* B4 ZnO: r²SCAN mean electron mass 0.21 electron masses [experiment: electron mass 0.24 mₑ]
* FrAg2CuSe2 (C2/m): PET-MAD-S 1.6 (machine-learned potential) (remark: doubtful: it relaxed to a cell whose proportions differ from the given one's by over 8%) shear modulus (Hill average) 6.54 GPa, Young's modulus (Hill average) 16.86 GPa, Poisson's ratio (Hill average) 0.289, longitudinal speed of sound in a polycrystal 1.994 km/s, transverse speed of sound in a polycrystal 1.087 km/s, elastic Debye temperature 112.5 K
* GeSiSe3 (C2/m): r²SCAN+rVV10 rms displacement along one axis at 298 K (Ge) 0.141 Å, rms displacement along one axis at 298 K (Si) 0.111 Å, rms displacement along one axis at 298 K (Se) 0.125 Å
* Sr2LaNi4Ga2 (C2/m): r²SCAN elastic constant (C46) 9.8 GPa
* C3H9Br2N (P21/c): r²SCAN+rVV10 electrons per atom (filled shells, Br 4p) 5.4, band centre from the valence band top (filled shells, Br 4p) -0.83 eV
* BaMnTcO6 (P312): r²SCAN+U mean electron mass 5.10 electron masses
* InVO2(SeO3)2 (Pm): r²SCAN electron density of states mass 10 m_e, effective density of conduction states at 300 K 8.2e+20 per cm³, distance to the next conduction band 1.02 eV, hole mass 3.2 m_e, hole density of states mass 2.9 m_e, effective density of valence states at 300 K 1.2e+20 per cm³
* NbW (P4/nmm), neutral Nb vacancy, 32-atom cell, W-rich: r²SCAN defect formation energy 3.97 eV